compound	symmetry	case	theory	remark	result	observed
L10 AuCu	P4/mmm	+0.5% biaxial strain in the (001) plane	DFT-PBEsol	without LO-TO splitting	highest Γ-point phonon frequency 203 cm^-1	-
YZrO2N	R3m	-	DFT-HSE06	-	computed smallest direct gap 3.33 eV	-
NbTeBr3	P2/c	-	DFT-HSE06	-	computed smallest direct gap 1.70 eV	-
MgZn2As2	P-3m1	-	DFT-r2SCAN	-	net magnetic moment μ 0.0 Bohr magnetons per atom	-
SmIr2B	P6222	-	DFT-PBE	4f moments left out	net magnetic moment μ 0.0 Bohr magnetons per atom	-
Ge2Al2S5	P-3m1	sheet, 2 layers	rev-vdW-DF2	-	cleavage energy E_cl 0.3 J/m2	-
NbSiAs	P4/nmm	-3.6% biaxial strain parallel to (001), zero out-of-plane strain	DFT-PBE	-	computed bandgap energy 0.0 eV	unstrained NbSiAs (P4/nmm): band gap 0 eV (a metal, no gap)
Sr2MgP2	Cmc21	-	DFT-HSE06	-	ΔE_f -1.2 eV atom⁻¹	-
Au2CuSn3	P-3m1	-	PET-OMat-S (machine-learned potential)	-	volume per atom 22 Å³ per atom	-
SmPdAu2	P4/mmm	-	DFT-r2SCAN	4f moments left out	net magnetic moment μ 0.0 Bohr magnetons per atom	-
Ti3B4	Immm	-	PBEsol, at 300 K with vibrations	-	atomic volume at 300 K with phonon contributions (PBEsol) 9.61 Å³ per atom	-
Mn2AsBr	P-3m1	-	r²SCAN+U+rVV10	-	computed bandgap energy 1.2 eV	-
CdZnS2	P-4m2	-	PBEsol on HSE06 bands + spin-orbit coupling	-	mean mobility of electrons over crystal directions at 300 K 403.8 cm²/(V s); μ_n (⊥ c, T = 300 K) 405.2 cm²/(V s); c-axis electron mobility at 300 K 401.1 cm²/(V s); isotropically averaged hole mobility (T = 300 K) 44.87 cm²/(V s); μ_h in the basal plane at 300 K 46.13 cm²/(V s); 300 K hole mobility along the crystallographic c axis 42.34 cm²/(V s)	-
Hf3Te2S2Br4	P2/m	-	DFT-HSE06	-	computed smallest direct gap 0.55 eV	-
SnSi3O8	Immm	-	PET-OMAD-S (machine-learned potential)	-	G_H 148.6 GPa; Hill-averaged Young's modulus 372.6 GPa; maximum zone-centre phonon frequency ω_max of the modelled cell 907.5 cm^-1; VRH Poisson's ratio 0.254; longitudinal wave velocity of the polycrystalline aggregate 9.371 km/s; polycrystalline transverse sound velocity 5.383 km/s	-
lead diiodide (PbI2)	Cm	-	DFT-PBE	-	net magnetic moment μ 0.0 Bohr magnetons per atom	-
NbIrSi	F-43m	-	DFT-PBE	-	volumetric mass density 9.90 g/cm³; energy relative to the most stable decomposition products 136 meV per atom; atomisation energy per atom 7.02 eV atom⁻¹	-
Sr2GaSbO6	P4/mmm	-	DFT-PBE	-	G_H 88.83 GPa; Hill-averaged Young's modulus 219.7 GPa; elastic stiffness c11 282.6 GPa; elastic stiffness c12 80.81 GPa; elastic stiffness c13 79.39 GPa	-
Ac2SnTe(10-14) surface	R-3m	-	RPBE	-	H adsorption energy (RPBE) 0.08 eV; RPBE-calculated adsorption energy E_ads for CO -0.50 eV; DFT-RPBE adsorption energy of atomic hydrogen minus that of CO 0.57 eV	-
LiBaAs	P-6m2	at 1.5 GPa	HSE06@PBE	-	computed bandgap energy 1.2 eV	-
KTi(SO4)2·H2O	P21/m	-	r²SCAN+U	-	volumetric mass density 2.74 g/cm³; energy relative to the most stable decomposition products 3 meV per atom	-
B2 LuAu	Pm-3m	-	DFT-PBEsol	-	B_0 107 GPa	-
Ti3Ta3Al2	R32	-	PET-OMat-S (machine-learned potential)	-	G_H 44.75 GPa; Hill-averaged Young's modulus 121.2 GPa; elastic stiffness c11 198.0 GPa; elastic stiffness c12 104.7 GPa; elastic stiffness c13 117.0 GPa; elastic stiffness c33 174.7 GPa	-
AgCuSn2	Pmm2	-	MACE-MPA-0 (machine-learned potential)	-	minimum optical phonon frequency ω_min at the Γ point (imaginary modes negative) 31.18 cm^-1	-